Simulation summary

With DFT-PBEsol, we obtain for cubic KTaO<sub>3</sub> (pressurized to 2 GPa) a ν<sub>VRH</sub> of 0.244, a longitudinal sound velocity v<sub>l</sub> (polycrystalline) of 7.409 km/s, a polycrystalline shear wave velocity of 4.314 km/s and an elastic Debye temperature θ<sub>D</sub> of 612.5 K. Experiment gives KTaO3 (Pm-3m) at ambient pressure a Poisson's ratio of 0.27. Experiment gives KTaO3 (cubic perovskite, Pm-3m) at ambient pressure a Debye temperature of 594 K (from elastic constants).
With DFT-PBEsol, we obtain for rock-salt KCl (Fm-3m, #225) a ν<sub>VRH</sub> of 0.273, a longitudinal sound velocity v<sub>l</sub> (polycrystalline) of 3.969 km/s, a polycrystalline shear wave velocity of 2.219 km/s and an elastic Debye temperature θ<sub>D</sub> of 235.5 K. In experiments on it, the Poisson's ratio is 0.28 (298 K, adiabatic, Hill average of single-crystal elastic constants, ultrasonic), the longitudinal speed of sound is 3.945 km/s (rock salt, 295 K, Hill average from single-crystal elastic constants, ultrasonic pulse), the transverse speed of sound is 2.182 km/s (rock salt, 298 K, Hill average from single-crystal elastic constants, ultrasonic pulse) and the Debye temperature is 233 K (from elastic constants at 0 K).
With DFT-PBEsol, we obtain for halite (NaCl) a ν<sub>VRH</sub> of 0.254, a longitudinal sound velocity v<sub>l</sub> (polycrystalline) of 4.574 km/s, a polycrystalline shear wave velocity of 2.626 km/s and an elastic Debye temperature θ<sub>D</sub> of 310.0 K. Experiment gives NaCl (Fm-3m) a Poisson's ratio of 0.252 (rock salt, 297 K, Hill average from single-crystal constants, resonance), a longitudinal speed of sound of 4.556 km/s (B1 rock salt, 300 K, ultrasonic measurement on single crystals), a transverse speed of sound of 2.62 km/s (isotropic average) and a Debye temperature of 320 K (calorimetric, limit T to 0 K).
Calculations on rock-salt KBr (Fm-3m) (at 6 GPa) with DFT-PBEsol yield a ν<sub>VRH</sub> of 0.375. As measured, KBr (rocksalt, Fm-3m) at ambient pressure has a Poisson's ratio of 0.3.
Calculations on half-Heusler TiCoAs with DFT (LDA) yield a ν<sub>VRH</sub> of 0.277, a longitudinal sound velocity v<sub>l</sub> (polycrystalline) of 6.722 km/s, a polycrystalline shear wave velocity of 3.735 km/s and an elastic Debye temperature θ<sub>D</sub> of 516.3 K.
With DFT-r2SCAN, we obtain for cubic Li<sub>2</sub>AlZn (F-43m, #216) ((1,1) superlattice) a ν<sub>VRH</sub> of 0.168, a longitudinal sound velocity v<sub>l</sub> (polycrystalline) of 5.925 km/s, a polycrystalline shear wave velocity of 3.741 km/s and an elastic Debye temperature θ<sub>D</sub> of 500.1 K.
Calculations on Cs2HfI6 (Fm-3m) with DFT-PBEsol yield a ν<sub>VRH</sub> of 0.267, a longitudinal sound velocity v<sub>l</sub> (polycrystalline) of 1.902 km/s, a polycrystalline shear wave velocity of 1.073 km/s and an elastic Debye temperature θ<sub>D</sub> of 101.8 K.
Calculations on K2S (Fm-3m) (at 2 GPa) with DFT-PBEsol yield a ν<sub>VRH</sub> of 0.345, a longitudinal sound velocity v<sub>l</sub> (polycrystalline) of 4.584 km/s, a polycrystalline shear wave velocity of 2.227 km/s and an elastic Debye temperature θ<sub>D</sub> of 239.7 K.
Calculations on hexagonal Li<sub>3</sub>P ((11-20) biaxial strain, ε = +2%) with DFT-PBEsol yield a ν<sub>VRH</sub> of 0.154, a longitudinal sound velocity v<sub>l</sub> (polycrystalline) of 7.406 km/s, a polycrystalline shear wave velocity of 4.737 km/s and an elastic Debye temperature θ<sub>D</sub> of 631.0 K.
With DFT-PBEsol, we obtain for tetragonal ScAlN<sub>2</sub> (P4/mmm, #123) (+3.6% uniaxial deformation along [110]) a ν<sub>VRH</sub> of 0.181, a longitudinal sound velocity v<sub>l</sub> (polycrystalline) of 10.23 km/s, a polycrystalline shear wave velocity of 6.380 km/s and an elastic Debye temperature θ<sub>D</sub> of 967.6 K.
With DFT-PBEsol, we obtain for zinc-blende BN a ν<sub>VRH</sub> of 0.124, a longitudinal sound velocity v<sub>l</sub> (polycrystalline) of 16.06 km/s, a polycrystalline shear wave velocity of 10.52 km/s and an elastic Debye temperature θ<sub>D</sub> of 1902 K. Experiment gives it a Poisson's ratio of 0.12 (single crystal, dense-aggregate value from single-crystal elastic constants), a longitudinal speed of sound of 16000 m/s (zinc blende, orientational average, inelastic X-ray scattering), a transverse speed of sound of 10780 m/s (zinc blende, average calculated from measured elastic moduli) and a Debye temperature of 1860 K (calorimetric, T→0 limit from published cryogenic heat capacities).
Calculations on cubic Li<sub>3</sub>NbS<sub>4</sub> (P-43m, #215) with DFT-PBEsol yield a ν<sub>VRH</sub> of 0.264, a longitudinal sound velocity v<sub>l</sub> (polycrystalline) of 3.297 km/s, a polycrystalline shear wave velocity of 1.868 km/s and an elastic Debye temperature θ<sub>D</sub> of 205.8 K.